Simulation summary

Q: What does r2SCAN+rVV10 give for C9H7I2Mo (space group P-1)?
A: The shortest C–H bond length is 1.08 Å, the smallest carbon–carbon separation d_min is 1.37 Å, the shortest Mo–C bond length is 2.18 Å and the shortest Mo–I bond length is 2.82 Å.

Q: What does DD-RSH-CAM give for lithium on the zinc site in ZrCuSiAs-type AsLaOZn?
A: The transition level ε(-/0) measured from the VBM is 0.01 eV and the transition level ε(-/0) measured down from the CBM is 1.55 eV.

Q: What does r²SCAN give for pyrite-type F2Mg?
A: The pressure coefficient of the highest-frequency mode is 5.3 cm-1/GPa, the γi of the highest-frequency mode is 1.31, the minimum of −∂ln ωi/∂ln V over modes with ωi ≥ 50 cm-1 is -0.9 and the volumetric elastic modulus is 116 GPa.
Measurements on it find a bulk modulus of 123 GPa (PdF2 type).

Q: What does r2SCAN+D3(BJ) give for tetradymite-type Sb2SeTe2 (remark: without LO-TO splitting)?
A: The top zone-centre optical mode is 185 cm-1.
Experiment gives it a highest zone-centre phonon of 168 cm⁻¹ (rhombohedral tetradymite-type, 300 K, polarised micro-Raman).